| Formula | Symmetry | Case | Method | Remark | Result | lab value |
|---|---|---|---|---|---|---|
| monoclinic Y₂GeO₅ | No. 15 | conduction electrons | HSE06 with spin–orbit coupling | - | Seebeck coefficient at 900 K and a carrier concentration of 1e+18 cm⁻³ -538 μV K⁻¹; Seebeck coefficient at 900 K and a carrier concentration of 1e+19 cm⁻³ -342 μV K⁻¹; Seebeck coefficient at 900 K and a carrier concentration of 1e+20 cm⁻³ -160 μV K⁻¹ | - |
| orthorhombic Cu₃PSe₄ | No. 31 | Hᵢ defect | r2SCAN, against HSE06's band edges | - | defect donor level below the conduction band edge 0.55 eV; deepest defect level measured from the nearest band edge 0.51 eV; acceptor level above the VBM 0.51 eV; ΔE_form(H_i, q = +1) at the VBM 1.31 eV | - |
| changchengite (BiIrS) | - | - | r2SCAN+rVV10 | - | formation energy per atom -0.36 eV atom⁻¹ | - |
| tetragonal Zn₃P₂S₈ | No. 118 | on the r2SCAN structure | evGW0 | - | calculated smallest direct band-gap energy Eg,dir 4.33 eV | band gap = 3.12 eV (optical) |
| Mn2FeSn | P4/mmm | - | PBEsol | - | μ_orb of the most magnetic element 0.022 μB | - |
| ZrTa2O7 | P1 | - | r2SCAN+rVV10 | - | formation energy per atom -3.30 eV atom⁻¹ | - |
| Ba3Pt7Cu2 | R-3m | - | r2SCAN | - | (ρλ)_max (worst transport axis) 51.8 ×10⁻¹⁶ Ω m² | - |
| amorphous TiO2 | - | Cu on Ti's site, mean over sites, Fermi level at the valence band's top, against fcc Cu and ω-Ti | r2SCAN | the same calculation in HSE06 failed its lab check; a learned potential made the glass | ΔHf of the defect, charge state -1 10.17 eV; ΔHf of the defect, charge state -2 11.26 eV; ΔHf of the defect, charge state -3 13.82 eV | - |